Computed values

| formula | space group | system | method | remark | result | observed |
|---|---|---|---|---|---|---|
| CrSc2Rb3S6 | No. 12 | - | r2SCAN meta-GGA | - | electric field gradient Vzz at Sc 1.08 ×10²¹ V/m²; (Vxx − Vyy)/Vzz at the Sc site 0.05; absolute value of eQV_zz/h at the scandium nucleus 5.74 MHz; maximum scandium nuclear quadrupole resonance (NQR) frequency 1.23 MHz; electric field gradient Vzz at Cr -0.31 ×10²¹ V/m²; (Vxx − Vyy)/Vzz at the Cr site 0.63 | - |
| RuIrO4 | No. 65 | 1/1 SL | r2SCAN meta-GGA | - | electron-phonon coupling constant λ 0.203; electron mean free path at room temperature 12.32 nm | - |
| LaBaCl4 | No. 15 | - | r²SCAN+rVV10 | - | CIELAB lightness 48; a* value 4; CIELAB b* 9; C* value in CIELAB color space 10 | - |
| LaLiCs2I6 | No. 164 | - | r²SCAN+rVV10 | - | density-of-states mass of conduction electrons 1.5 mₑ; conduction-band effective DOS at room temperature 4.4e+19 per cm³; energy separation to the next conduction band 0.04 eV; effective mass of holes 1.2 mₑ; effective hole mass for density of states calculations 1.2 mₑ; effective valence band density of states (300 K) 3.1e+19 per cm³ | - |
| MoSTe on MoSi2N4 | - | - | r²SCAN+rVV10 with HSE06 band edges | this method failed a lab check: barrier for holes | hole barrier from MoSi2N4 into MoSTe -1.27 eV | - |
| PtZnMgO4 | No. 74 | - | r2SCAN meta-GGA | - | calculated band gap 1.4 eV | - |
| I4/mmm Ca4Bi2O(001) on F-43m AlP(100) | - | - | r²SCAN+rVV10 | - | work of separation 0.96 J m-2; shortest interatomic distance across the interface 2.69 Å; dipole-induced potential shift at the interface -0.85 eV | - |
| Pd2Y3La | No. 26 | - | r2SCAN meta-GGA | - | 5d-projected local density of states at the Fermi level per eV per lanthanum atom 1.19; 4f-projected local density of states at the Fermi level per eV per lanthanum atom 0.096; 4d-projected local density of states at the Fermi level per eV per yttrium atom 1.01; 4d-projected local density of states at the Fermi level per eV per palladium atom 0.15 | - |
| monoclinic CoSb2 | P21/c | - | r2SCAN meta-GGA | - | interband absorption edge 0.30 eV; solar energy absorption of an opaque layer 46 %; VLT (10 nm film) 13 %; hyperbolic spectral bandwidth Δ(ħω) 0.00 eV; interband ε2 averaged over 800–2500 nm 17 | - |
| MgPt3 | Pm-3m | - | PBEsol+SOC | - | intraband plasma frequency Ωp 5.5 eV; root-mean-square Fermi velocity 0.40 ×10⁶ m/s; ħω_ln 13 meV; λ-weighted rms phonon frequency √⟨ω²⟩ 15 meV; EPC constant λ × second moment of the phonon energy ⟨ω²⟩ 110 meV²; phonon energy at 50% of the integrated e-ph coupling strength λ 14 meV | - |
| orthorhombic disilicon dinitride oxide | - | migration of the arsenic interstitial, q = -1 | HSE06 hybrid DFT | - | migration barrier along [0 0 1] 0.77 eV | - |
| CoSF | P2/m | at 600 K | r2SCAN meta-GGA | - | 50% quantile of the κL-weighted phonon frequency distribution 90 cm^-1; 90% quantile of the κL-weighted phonon frequency distribution 211 cm^-1 | - |
| 4H-zinc sulfide | No. 186 | - | r²SCAN+D3(BJ) | - | lowest optical phonon frequency at Γ (imaginary shown as negative) 56.36 cm^-1; mean high-frequency relative permittivity 5.414; n∞ (orientational average) 2.327; double refraction (ne − no) 0.013 | ZnS (phase not stated): refractive index 2.35 (nominal, over 0.4-20 um); ZnS (sphalerite, F-43m): electronic permittivity 5.2; ZnS (wurtzite, P63mc): size of the birefringence 0.004 (single crystal, at 1400 nm) |
| IrRuMnV | No. 216 | - | r2SCAN meta-GGA | - | V/N 14 Å³/atom | - |
| Ta3Hf2W3C8 | No. 10 | using the Cr3Hf2Ta3C8 cell parameters | HSE12s | - | calculated band gap 0.0 eV | - |
| Rb2Ge2S5 | No. 15 | - | r²SCAN+rVV10 | - | calculated band gap 2.9 eV | - |
| amorphous zirconium-boron-nitrogen (67 at.% Zr, 17 at.% B and 16 at.% N) | - | - | r2SCAN meta-GGA | a learned potential made the glass | mass density (ρ) 6.281 g/cm3; mean coordination number (MCN) 11.0; average nearest-neighbor bond length 2.900 Å; ΔE_form -0.643 eV atom⁻¹ | - |
| α-tantalum | - | - | BLYP | - | V/N 19 Å³/atom | volume 18.01 Å³/atom (diffraction) |
| Sc6CSb2 | Fm-3m | - | r2SCAN meta-GGA | - | 3d-projected local density of states at the Fermi level per eV per scandium atom 0.68; 2p-projected local density of states at the Fermi level per eV per carbon atom 0.049; 5s-projected local density of states at the Fermi level per eV per antimony atom 0.009; 5p-projected local density of states at the Fermi level per eV per antimony atom 0.047 | - |
| Ce2W2N5H | Amm2 | - | r2SCAN meta-GGA | - | mean atoms-in-molecules (AIM) basin volume for Ce 17.1 Å³; mean atoms-in-molecules (AIM) basin volume for W 10.5 Å³; mean atoms-in-molecules (AIM) basin volume for N 11.9 Å³; mean atoms-in-molecules (AIM) basin volume for H 6.0 Å³ | - |
| AlAu5Pd2 | No. 55 | - | r2SCAN meta-GGA | - | unscreened free-electron (Drude) plasma energy 5.29 eV; smallest principal Drude plasma energy ħω_p 4.81 eV; negative of the ratio of the real to the imaginary part of the permittivity at 633 nm 0.70; solar energy absorption of an opaque layer 31 %; VLT (10 nm film) 34 %; hyperbolic spectral bandwidth Δ(ħω) 0.00 eV | - |
| ReLuSr2O6 | No. 14 | - | r²SCAN shifted to the HSE06 gap | - | index of refraction for c-polarized light (589 nm) 0.02; index of refraction along b at a wavelength of 589 nm 1.15; refractive index along a* (λ = 589 nm) 2.63 | - |
| Rb2KScH6 | Fm-3m | - | HSE06 hybrid DFT | - | calculated band gap 4.3 eV | - |
| BiNbTi2 | No. 123 | - | r²SCAN, from the Fermi surface | - | ⟨ωp⟩ 3.87 eV | - |